PBEsol+DMFT predicts that Ni<sub>7</sub>Ge in Fm-3m, #225 has a γ of 79.664 mJ/(mol K²).
PBEsol+DMFT gives HfCr<sub>2</sub>AlC<sub>2</sub> in P6<sub>3</sub>/mmc, #194 a γ of 35.142 mJ/(mol K²).
PBEsol+DMFT predicts that HfNbMn<sub>2</sub> in P4/mmm, #123 has a γ of 12.224 mJ/(mol K²).
r2SCAN gives Ru$_{4}$CeSb$_{12}$ in Im$\bar{3}$ a hull distance of 0.0 meV atom⁻¹, a cohesive energy per atom of 3.91 eV per atom, a Fermi-level density of states of 0.31 per eV per atom, an unrenormalised electronic heat capacity coefficient of 12.4 mJ/(mol K²), a calculated density of 8.21 g/cc and a formation enthalpy with spin-orbit coupling of -0.391 eV per atom. Measurements on Ru4CeSb12 (Im-3) find a Sommerfeld coefficient of 80.1 mJ/(mol K²) (roughly).
r2SCAN predicts that Mg2Pt8Sb in P4/mmm has a hull distance of 4 meV atom⁻¹, a cohesive energy per atom of 5.24 eV per atom, a Fermi-level density of states of 0.72 per eV per atom, an unrenormalised electronic heat capacity coefficient of 18.6 mJ/(mol K²), a calculated density of 16.03 g/cc and a formation enthalpy with spin-orbit coupling of -0.527 eV per atom.
PBEsol+DMFT predicts that Y<sub>2</sub>Ta<sub>2</sub>Rh<sub>3</sub> in R-3m, #166 has a γ of 11.753 mJ/(mol K²).
r2SCAN predicts that Ti<sub>4</sub>ZnAlN<sub>2</sub> in P-6m2, #187 has a hull distance of 15 meV atom⁻¹, a cohesive energy per atom of 5.39 eV per atom, a Fermi-level density of states of 0.38 per eV per atom, an unrenormalised electronic heat capacity coefficient of 7.04 mJ/(mol K²) and a calculated density of 4.97 g/cc.
r2SCAN gives Ca5Au6Si4 in Cm a hull distance of 5 meV atom⁻¹, a cohesive energy per atom of 4.06 eV per atom, a Fermi-level density of states of 0.38 per eV per atom, an unrenormalised electronic heat capacity coefficient of 13.5 mJ/(mol K²), a calculated density of 8.06 g/cc and a formation enthalpy with spin-orbit coupling of -0.770 eV per atom.
r2SCAN predicts that ScIrPdAl in F-43m has a hull distance of 27 meV atom⁻¹, a cohesive energy per atom of 5.71 eV per atom, a Fermi-level density of states of 0.46 per eV per atom, an unrenormalised electronic heat capacity coefficient of 4.36 mJ/(mol K²), a calculated density of 9.97 g/cc and a formation enthalpy with spin-orbit coupling of -0.988 eV per atom.
PBEsol+DMFT gives a (10-11) slab of Ni<sub>3</sub>Cu<sub>2</sub> in R-3m, #166 (6.4 Å film) a γ of 116.95 mJ/(mol K²).
r2SCAN predicts that antifluorite K<sub>2</sub>O has a vibrational entropy S<sub>vib</sub> at T = 50 K of 10.2 J/(mol K), a vibrational entropy S<sub>vib</sub> at T = 100 K of 34.2 J/(mol K), a vibrational entropy S<sub>vib</sub> at T = 200 K of 74.4 J/(mol K), a vibrational entropy S<sub>vib</sub> at T = 298 K of 101.7 J/(mol K), a vibrational entropy S<sub>vib</sub> at T = 600 K of 152.4 J/(mol K) and a vibrational entropy S<sub>vib</sub> at T = 1000 K of 190.2 J/(mol K). As measured, it has a standard entropy of 98.3 J/(mol K) (cubic C1 type, 298 K).
r2SCAN predicts that PtAgAu2 in P4/mmm has a hull distance of 38 meV atom⁻¹, a cohesive energy per atom of 3.86 eV per atom, a Fermi-level density of states of 0.39 per eV per atom, an unrenormalised electronic heat capacity coefficient of 3.64 mJ/(mol K²), a calculated density of 17.24 g/cc and a formation enthalpy with spin-orbit coupling of -0.014 eV per atom.